Calculated properties

DFT-PBEsol run on ordered SrAuP0.5As0.5 in P-6m2, no. 187 finished: C44 = 31.46 GPa, Voigt-Reuss-Hill Poisson ratio ν_VRH = 0.257, longitudinal sound speed in the polycrystalline material = 3.880 km s⁻¹, transverse sound velocity v_t of the polycrystalline aggregate = 2.220 km s⁻¹, θ_D from elastic constants = 257.2 K
r2SCAN+rVV10 run on InGaAs2(100) (P-4m2) [zincblende (110)]/ScF3(110) (Pm-3m) stack finished: work of separation = 0.86 J/m², closest atomic contact across the interface = 1.99 Å, interface dipole potential = -1.18 eV
r2SCAN+U run on CuMnO2 in C2/c, no. 15 finished: site magnetic moment (max.) = 3.42 μB, magnetization = 0.00 T, magnetic energy difference ΔE = E_other − E_FM (lowest-energy other order) = -2 meV per magnetic atom; vs experiment: CuMnO2 (triclinic low-temperature crednerite (C-1 setting), P-1): ordered moment = 3.03 μB (for Mn, 4 K, neutron powder diffraction)
r2SCAN+rVV10 run on C13H13ClN2O3 in P2_1, no. 4 finished: d_NN(C–Cl) = 1.74 Å